## V₃ScN₄ (Cmmm)
HSE06 results
theoretical energy band gap: 0.00 eV

## GaInB₄As₆ (Cm), uniaxial strain ε = -3% along [001]
HSE06 results
theoretical energy band gap: 0.69 eV

## Zn₃Ag₂ (Immm)
r²SCAN results
theoretical energy band gap: 0.00 eV

## SnSi₆C (Pm), -2.25% (100) biaxial strain
PBEsol results
theoretical energy band gap: 0.00 eV

## SiF₄ (I4̄3m)
HSE06 results
theoretical energy band gap: 10.31 eV

## Pb₄Te₂SeS (P2/m)
HSE06 results
theoretical energy band gap: 0.91 eV

## Ho₂PoS₂ (Immm)
HSE06+D3 results
remark: 4f levels left out
theoretical energy band gap: 2.06 eV

## NbSiSe (P4/nmm)
HSE06 results
theoretical energy band gap: 0.00 eV

## Zn₃MgSe₂Te₂ (P3m1), -3.6% equibiaxial strain in (0001), other strain components zero
HSE06 results
theoretical energy band gap: 1.71 eV

## Al₃In₂P₅ (Imm2)
HISS results
theoretical energy band gap: 2.54 eV

## ZrCa₂O₄ (Pbam)
PBE0 results
theoretical energy band gap: 6.26 eV

## ZrCuRbS₃ (Cmcm), with r2SCAN cell and atomic positions
HSE06 results
theoretical energy band gap: 1.50 eV
measured: band gap = 1.44 eV (diffuse reflectance)

## Mg3P2 (R-3c)
HSE06 results
theoretical energy band gap: 1.90 eV
measured: Mg3P2 (Ia-3): band gap = 1.6 eV (approximate value)

## InMgLaSe₃ (Cmcm)
HSE06 results
theoretical energy band gap: 2.20 eV

## In₃N₂As (I4/mmm)
HSE06 results
theoretical energy band gap: 0.00 eV

## Na4GaAlTa2O10 (Cc)
r²SCAN results
theoretical energy band gap: 3.22 eV

## Au2CuSn4 (C2/m), at 1.5 GPa
PBEsol results
theoretical energy band gap: 0.00 eV

## Bi₄Sr₄Rb₃K (I4mm), +2.4% (001) biaxial strain
HSE06 results
theoretical energy band gap: 1.06 eV

## GeSi₇ (Cm)
GLLB-SC results
theoretical energy band gap: 0.99 eV

## Mo₀.₀₆₂Al₀.₉₃₈P (F4̄3m), randomly mixed alloy
HSE06 results
theoretical energy band gap: 0.64 eV

## Cu2FeCl6 (P-1)
r2SCAN+U+rVV10 results
theoretical energy band gap: 0.56 eV

## C₂H₆N₂O₂ (P2₁/c)
HSE06 results
theoretical energy band gap: 6.48 eV

## CrPt2Pd (P4/mmm)
HSE12 results
theoretical energy band gap: 0.00 eV

## PdYP (F4̄3m)
PBEsol results
theoretical energy band gap: 0.56 eV